hafnium oxydifluoride in R-3m, No. 166; HSE06; computed min. direct gap: 4.90 eV
MgIrGa in Fdd2, No. 43; r2SCAN; ρ$_{calc}$: 10.66 g cm⁻³; cohesive energy: 4.35 eV/atom; density of states at the Fermi level: 0.10 per eV per atom
cesium auride in Pm-3m, No. 221, under biaxial strain of +1% in the (001) plane; PET-OMat-S (machine-learned potential); volume per atom: 42.4 Å^3/atom [experiment: unstrained CsAu (Pm-3m): volume = 38.71 Å³/atom (diffraction)]
ordered Zr$_{1.5}$Ti$_{0.5}$S$_{3}$ in C2/m, No. 12; r2SCAN; ρ$_{calc}$: 4.31 g cm⁻³; decomposition energy (negative if stable): 17 meV/atom; cohesive energy: 5.74 eV/atom; density of states at the Fermi level: 0.45 per eV per atom
CaCd$_{2}$As$_{2}$ in P-3m1, No. 164; PBEsol; ρ$_{calc}$: 5.857 g cm⁻³; mean NN distance: 2.761 Å; a-axis length: 4.378 Å; c: 7.085 Å; mean distance between the cadmium site and the 4 closest atoms: 2.729 Å [experiment: density = 5.74 g/cm³ (CaAl2Si2 type, X-ray density, X-ray diffraction), a = 4.391, c = 7.184 Å]
lanthanum magnesium titanate in Pmma, No. 51; r2SCAN; ρ$_{calc}$: 6.08 g cm⁻³; decomposition energy (negative if stable): 28 meV/atom; cohesive energy: 6.67 eV/atom
ThSn(PO$_{4}$)$_{2}$ in P-1, No. 2; r2SCAN; volume per atom: 12.9 Å^3/atom
wolframite-type scandium tantalate; r²SCAN, averaged at 300 K; avg. m$_{h}$*: 3.48 m_0
TlBSe$_{3}$ in Cc, No. 9; r2SCAN; ρ$_{calc}$: 5.97 g cm⁻³; decomposition energy (negative if stable): 4 meV/atom; cohesive energy: 3.47 eV/atom
TaTiMoP$_{3}$ in P3m1, No. 156; PET-OMat-S (machine-learned potential); bulk modulus B$_{0}$: 173 GPa
RuSn$_{2}$ in Fm-3m, No. 225; PBEsol with the coupling to phonons; electronic specific heat coefficient γ: 13.41 mJ/(mol K²)
Si2H2BrCl in Pm; optB86b-vdW; ρ$_{calc}$: 2.24 g cm⁻³